1. iron metagermanate (FeGeO$_3$) (P$\bar{1}$, triclinic): DFT-r2SCAN V/N 10.0 Å³/atom [observed: FeGeO3 (C2/c): volume 11.36 Å³/atom (diffraction)]
2. Co$_2$MnS$_4$ (Imma, orthorhombic): DFT-PBE E$_{form}$ -0.49 eV/atom
3. RbRu$_2$O$_5$F (Cm, monoclinic): r2SCAN+rVV10 V/N 16.0 Å³/atom
4. indium selenide iodide (InSeI) (R3m, rhombohedral): DFT-r2SCAN ρ$_{calc}$ 4.96 g/cm³, signed distance to the hull of all other phases (positive above) 39 meV atom⁻¹, atomization energy per atom 2.71 eV/atom [observed: InSeI (tetragonal, I41/a): density 4.69 g/cm³ (experimental density, not X-ray)]